{"formula": "Y2Cu2O5", "sg": "Pna21", "experimental value": "heat capacity = 184.3 J/(mol K) (powder, 298.15 K, adiabatic calorimetry)", "xc": "r²SCAN", "isochoric heat capacity (50 K) [J/(mol K)]": 27.9, "isochoric heat capacity (100 K) [J/(mol K)]": 77.4, "isochoric heat capacity (200 K) [J/(mol K)]": 147.6, "isochoric heat capacity (298 K) [J/(mol K)]": 181.8, "isochoric heat capacity (600 K) [J/(mol K)]": 212.4, "isochoric heat capacity (1000 K) [J/(mol K)]": 219.6}
{"formula": "Sr2Cu2CoO2S2", "sg": "I4/mmm", "xc": "r²SCAN", "isochoric heat capacity (50 K) [J/(mol K)]": 63.9, "isochoric heat capacity (100 K) [J/(mol K)]": 129.6, "isochoric heat capacity (200 K) [J/(mol K)]": 184.5, "isochoric heat capacity (298 K) [J/(mol K)]": 203.4, "isochoric heat capacity (600 K) [J/(mol K)]": 218.7, "isochoric heat capacity (1000 K) [J/(mol K)]": 222.3}
{"formula": "RuGa2", "sg": "Fddd", "experimental value": "heat capacity = 72.15 J/(mol K) (polycrystal, 300 K, laser flash)", "xc": "r²SCAN", "isochoric heat capacity (50 K) [J/(mol K)]": 15.9, "isochoric heat capacity (100 K) [J/(mol K)]": 44.1, "isochoric heat capacity (200 K) [J/(mol K)]": 64.5, "isochoric heat capacity (298 K) [J/(mol K)]": 69.9, "isochoric heat capacity (600 K) [J/(mol K)]": 73.5, "isochoric heat capacity (1000 K) [J/(mol K)]": 74.4}
{"formula": "SrCu3O4", "sg": "Cmmm", "xc": "r²SCAN", "isochoric heat capacity (50 K) [J/(mol K)]": 32.8, "isochoric heat capacity (100 K) [J/(mol K)]": 81.6, "isochoric heat capacity (200 K) [J/(mol K)]": 137.6, "isochoric heat capacity (298 K) [J/(mol K)]": 164.8, "isochoric heat capacity (600 K) [J/(mol K)]": 188.8, "isochoric heat capacity (1000 K) [J/(mol K)]": 196.0}
{"formula": "BaY2MgO5", "sg": "Immm", "xc": "r²SCAN", "isochoric heat capacity (50 K) [J/(mol K)]": 32.4, "isochoric heat capacity (100 K) [J/(mol K)]": 84.6, "isochoric heat capacity (200 K) [J/(mol K)]": 153.0, "isochoric heat capacity (298 K) [J/(mol K)]": 183.6, "isochoric heat capacity (600 K) [J/(mol K)]": 212.4, "isochoric heat capacity (1000 K) [J/(mol K)]": 219.6}
{"formula": "alpha-cobalt(II) orthosilicate (Co2SiO4)", "experimental value": "heat capacity = 133.9 J/(mol K) (298 K)", "xc": "r2SCAN+U", "isochoric heat capacity (50 K) [J/(mol K)]": 13.3, "isochoric heat capacity (100 K) [J/(mol K)]": 47.6, "isochoric heat capacity (200 K) [J/(mol K)]": 97.3, "isochoric heat capacity (298 K) [J/(mol K)]": 124.6, "isochoric heat capacity (600 K) [J/(mol K)]": 156.8, "isochoric heat capacity (1000 K) [J/(mol K)]": 168.0}
{"formula": "PdTiTeO6", "sg": "P-31c", "xc": "r²SCAN", "isochoric heat capacity (50 K) [J/(mol K)]": 22.5, "isochoric heat capacity (100 K) [J/(mol K)]": 62.1, "isochoric heat capacity (200 K) [J/(mol K)]": 126.9, "isochoric heat capacity (298 K) [J/(mol K)]": 165.6, "isochoric heat capacity (600 K) [J/(mol K)]": 206.1, "isochoric heat capacity (1000 K) [J/(mol K)]": 217.8}
{"formula": "Zr2SnC MAX phase", "sg": "P63/mmc", "xc": "r²SCAN", "isochoric heat capacity (50 K) [J/(mol K)]": 20.8, "isochoric heat capacity (100 K) [J/(mol K)]": 48.8, "isochoric heat capacity (200 K) [J/(mol K)]": 74.4, "isochoric heat capacity (298 K) [J/(mol K)]": 85.6, "isochoric heat capacity (600 K) [J/(mol K)]": 95.6, "isochoric heat capacity (1000 K) [J/(mol K)]": 98.0}
{"formula": "orthorhombic bismuth fluoride (BiF3)", "experimental value": "BiF3 (phase not stated): heat capacity = 85.8 J/(mol K) (298.15 K)", "xc": "r²SCAN", "isochoric heat capacity (50 K) [J/(mol K)]": 24.0, "isochoric heat capacity (100 K) [J/(mol K)]": 54.4, "isochoric heat capacity (200 K) [J/(mol K)]": 81.6, "isochoric heat capacity (298 K) [J/(mol K)]": 90.4, "isochoric heat capacity (600 K) [J/(mol K)]": 97.2, "isochoric heat capacity (1000 K) [J/(mol K)]": 98.8}
{"formula": "YWN3", "sg": "P21/m", "xc": "r²SCAN", "isochoric heat capacity (50 K) [J/(mol K)]": 16.5, "isochoric heat capacity (100 K) [J/(mol K)]": 40.0, "isochoric heat capacity (200 K) [J/(mol K)]": 72.5, "isochoric heat capacity (298 K) [J/(mol K)]": 91.0, "isochoric heat capacity (600 K) [J/(mol K)]": 113.0, "isochoric heat capacity (1000 K) [J/(mol K)]": 120.0}
{"formula": "YAl2Ge2", "sg": "P-3m1", "xc": "r²SCAN", "isochoric heat capacity (50 K) [J/(mol K)]": 30.0, "isochoric heat capacity (100 K) [J/(mol K)]": 70.5, "isochoric heat capacity (200 K) [J/(mol K)]": 105.0, "isochoric heat capacity (298 K) [J/(mol K)]": 115.0, "isochoric heat capacity (600 K) [J/(mol K)]": 122.0, "isochoric heat capacity (1000 K) [J/(mol K)]": 124.0}
{"formula": "K2Pb3(CO3)3F2", "sg": "P63/mmc", "xc": "r2SCAN+rVV10", "isochoric heat capacity (50 K) [J/(mol K)]": 129, "isochoric heat capacity (100 K) [J/(mol K)]": 232, "isochoric heat capacity (200 K) [J/(mol K)]": 304, "isochoric heat capacity (298 K) [J/(mol K)]": 344, "isochoric heat capacity (600 K) [J/(mol K)]": 412, "isochoric heat capacity (1000 K) [J/(mol K)]": 446}
{"formula": "AuAlCr4S8", "sg": "F-43m", "xc": "r²SCAN", "isochoric heat capacity (50 K) [J/(mol K)]": 52, "isochoric heat capacity (100 K) [J/(mol K)]": 144, "isochoric heat capacity (200 K) [J/(mol K)]": 262, "isochoric heat capacity (298 K) [J/(mol K)]": 305, "isochoric heat capacity (600 K) [J/(mol K)]": 337, "isochoric heat capacity (1000 K) [J/(mol K)]": 344}
{"formula": "CaYAsSe", "sg": "R3m", "xc": "r2SCAN+rVV10", "isochoric heat capacity (50 K) [J/(mol K)]": 28.8, "isochoric heat capacity (100 K) [J/(mol K)]": 67.2, "isochoric heat capacity (200 K) [J/(mol K)]": 89.6, "isochoric heat capacity (298 K) [J/(mol K)]": 94.8, "isochoric heat capacity (600 K) [J/(mol K)]": 98.4, "isochoric heat capacity (1000 K) [J/(mol K)]": 99.2}
{"formula": "Cu2MoO5", "sg": "C2/m", "xc": "r²SCAN", "isochoric heat capacity (50 K) [J/(mol K)]": 33.6, "isochoric heat capacity (100 K) [J/(mol K)]": 75.2, "isochoric heat capacity (200 K) [J/(mol K)]": 126.4, "isochoric heat capacity (298 K) [J/(mol K)]": 152.8, "isochoric heat capacity (600 K) [J/(mol K)]": 184.0, "isochoric heat capacity (1000 K) [J/(mol K)]": 193.6}
{"formula": "hexagonal lanthanum orthophosphate (LaPO4)", "experimental value": "LaPO4 (P21/c): heat capacity = 101.3 J/(mol K) (298 K, calorimetry)", "xc": "r²SCAN", "isochoric heat capacity (50 K) [J/(mol K)]": 19.8, "isochoric heat capacity (100 K) [J/(mol K)]": 48.6, "isochoric heat capacity (200 K) [J/(mol K)]": 82.2, "isochoric heat capacity (298 K) [J/(mol K)]": 102.0, "isochoric heat capacity (600 K) [J/(mol K)]": 130.8, "isochoric heat capacity (1000 K) [J/(mol K)]": 142.2}
{"formula": "TiP2O6F2", "sg": "P-3", "xc": "r2SCAN+rVV10", "isochoric heat capacity (50 K) [J/(mol K)]": 28, "isochoric heat capacity (100 K) [J/(mol K)]": 73, "isochoric heat capacity (200 K) [J/(mol K)]": 138, "isochoric heat capacity (298 K) [J/(mol K)]": 177, "isochoric heat capacity (600 K) [J/(mol K)]": 235, "isochoric heat capacity (1000 K) [J/(mol K)]": 258}
{"formula": "O3-NaScO2", "sg": "R-3m", "xc": "r²SCAN", "isochoric heat capacity (50 K) [J/(mol K)]": 5.6, "isochoric heat capacity (100 K) [J/(mol K)]": 27.6, "isochoric heat capacity (200 K) [J/(mol K)]": 63.2, "isochoric heat capacity (298 K) [J/(mol K)]": 79.6, "isochoric heat capacity (600 K) [J/(mol K)]": 94.0, "isochoric heat capacity (1000 K) [J/(mol K)]": 97.6}
{"formula": "dirubidium chromate (Rb2CrO4)", "sg": "Pnma", "xc": "r²SCAN", "isochoric heat capacity (50 K) [J/(mol K)]": 58.8, "isochoric heat capacity (100 K) [J/(mol K)]": 91.0, "isochoric heat capacity (200 K) [J/(mol K)]": 120.4, "isochoric heat capacity (298 K) [J/(mol K)]": 137.2, "isochoric heat capacity (600 K) [J/(mol K)]": 160.3, "isochoric heat capacity (1000 K) [J/(mol K)]": 168.7}
{"formula": "cubic Laves phase lanthanum dialuminide (LaAl2)", "experimental value": "heat capacity = 73.71 J/(mol K) (298 K)", "xc": "r²SCAN", "isochoric heat capacity (50 K) [J/(mol K)]": 18.9, "isochoric heat capacity (100 K) [J/(mol K)]": 45.0, "isochoric heat capacity (200 K) [J/(mol K)]": 64.5, "isochoric heat capacity (298 K) [J/(mol K)]": 69.9, "isochoric heat capacity (600 K) [J/(mol K)]": 73.5, "isochoric heat capacity (1000 K) [J/(mol K)]": 74.4}
{"formula": "Sr2CdZnO2S2", "sg": "P3m1", "xc": "r²SCAN", "isochoric heat capacity (50 K) [J/(mol K)]": 52.8, "isochoric heat capacity (100 K) [J/(mol K)]": 107.2, "isochoric heat capacity (200 K) [J/(mol K)]": 159.2, "isochoric heat capacity (298 K) [J/(mol K)]": 178.4, "isochoric heat capacity (600 K) [J/(mol K)]": 193.6, "isochoric heat capacity (1000 K) [J/(mol K)]": 197.6}
{"formula": "BaLa2MnS5", "sg": "I4/mcm", "xc": "r²SCAN", "isochoric heat capacity (50 K) [J/(mol K)]": 76.5, "isochoric heat capacity (100 K) [J/(mol K)]": 146.7, "isochoric heat capacity (200 K) [J/(mol K)]": 195.3, "isochoric heat capacity (298 K) [J/(mol K)]": 209.7, "isochoric heat capacity (600 K) [J/(mol K)]": 220.5, "isochoric heat capacity (1000 K) [J/(mol K)]": 223.2}
{"formula": "Ca(N3)2·2H2O", "sg": "P21/c", "xc": "r2SCAN+rVV10", "isochoric heat capacity (50 K) [J/(mol K)]": 29, "isochoric heat capacity (100 K) [J/(mol K)]": 83, "isochoric heat capacity (200 K) [J/(mol K)]": 143, "isochoric heat capacity (298 K) [J/(mol K)]": 178, "isochoric heat capacity (600 K) [J/(mol K)]": 234, "isochoric heat capacity (1000 K) [J/(mol K)]": 270}
{"formula": "NaMg2(SO3)2(OH)·H2O", "sg": "P-1", "xc": "r2SCAN+rVV10", "isochoric heat capacity (50 K) [J/(mol K)]": 37, "isochoric heat capacity (100 K) [J/(mol K)]": 102, "isochoric heat capacity (200 K) [J/(mol K)]": 194, "isochoric heat capacity (298 K) [J/(mol K)]": 250, "isochoric heat capacity (600 K) [J/(mol K)]": 326, "isochoric heat capacity (1000 K) [J/(mol K)]": 358}
{"formula": "cubic zinc dioxide (ZnO2)", "xc": "r²SCAN", "isochoric heat capacity (50 K) [J/(mol K)]": 7.2, "isochoric heat capacity (100 K) [J/(mol K)]": 23.1, "isochoric heat capacity (200 K) [J/(mol K)]": 46.5, "isochoric heat capacity (298 K) [J/(mol K)]": 57.6, "isochoric heat capacity (600 K) [J/(mol K)]": 69.3, "isochoric heat capacity (1000 K) [J/(mol K)]": 72.6}
{"formula": "Pd3As2S8", "sg": "P-3m1", "xc": "r2SCAN+rVV10", "isochoric heat capacity (50 K) [J/(mol K)]": 81, "isochoric heat capacity (100 K) [J/(mol K)]": 162, "isochoric heat capacity (200 K) [J/(mol K)]": 254, "isochoric heat capacity (298 K) [J/(mol K)]": 287, "isochoric heat capacity (600 K) [J/(mol K)]": 315, "isochoric heat capacity (1000 K) [J/(mol K)]": 321}
{"formula": "CeVO4Cl", "sg": "C2/m", "xc": "r²SCAN", "isochoric heat capacity (50 K) [J/(mol K)]": 30.8, "isochoric heat capacity (100 K) [J/(mol K)]": 74.2, "isochoric heat capacity (200 K) [J/(mol K)]": 118.3, "isochoric heat capacity (298 K) [J/(mol K)]": 139.3, "isochoric heat capacity (600 K) [J/(mol K)]": 162.4, "isochoric heat capacity (1000 K) [J/(mol K)]": 170.1}
{"formula": "Ba4La2RuSbO12", "sg": "C2/m", "xc": "r²SCAN", "isochoric heat capacity (50 K) [J/(mol K)]": 116, "isochoric heat capacity (100 K) [J/(mol K)]": 230, "isochoric heat capacity (200 K) [J/(mol K)]": 358, "isochoric heat capacity (298 K) [J/(mol K)]": 418, "isochoric heat capacity (600 K) [J/(mol K)]": 474, "isochoric heat capacity (1000 K) [J/(mol K)]": 490}
{"formula": "ZnNiAlO4", "sg": "C2/c", "xc": "r2SCAN+U", "isochoric heat capacity (50 K) [J/(mol K)]": 9.1, "isochoric heat capacity (100 K) [J/(mol K)]": 35.7, "isochoric heat capacity (200 K) [J/(mol K)]": 90.3, "isochoric heat capacity (298 K) [J/(mol K)]": 123.9, "isochoric heat capacity (600 K) [J/(mol K)]": 158.9, "isochoric heat capacity (1000 K) [J/(mol K)]": 168.7}
{"formula": "Y2WO6", "sg": "P42/mnm", "xc": "r²SCAN", "isochoric heat capacity (50 K) [J/(mol K)]": 28.8, "isochoric heat capacity (100 K) [J/(mol K)]": 74.7, "isochoric heat capacity (200 K) [J/(mol K)]": 139.5, "isochoric heat capacity (298 K) [J/(mol K)]": 173.7, "isochoric heat capacity (600 K) [J/(mol K)]": 208.8, "isochoric heat capacity (1000 K) [J/(mol K)]": 218.7}
{"formula": "Ba7Ga(BO3)6", "sg": "R-3", "xc": "r²SCAN", "isochoric heat capacity (50 K) [J/(mol K)]": 150, "isochoric heat capacity (100 K) [J/(mol K)]": 310, "isochoric heat capacity (200 K) [J/(mol K)]": 474, "isochoric heat capacity (298 K) [J/(mol K)]": 566, "isochoric heat capacity (600 K) [J/(mol K)]": 701, "isochoric heat capacity (1000 K) [J/(mol K)]": 758}
{"formula": "AgAlGeS4", "sg": "I-4", "xc": "r²SCAN", "isochoric heat capacity (50 K) [J/(mol K)]": 44.8, "isochoric heat capacity (100 K) [J/(mol K)]": 86.8, "isochoric heat capacity (200 K) [J/(mol K)]": 134.4, "isochoric heat capacity (298 K) [J/(mol K)]": 153.3, "isochoric heat capacity (600 K) [J/(mol K)]": 168.7, "isochoric heat capacity (1000 K) [J/(mol K)]": 172.2}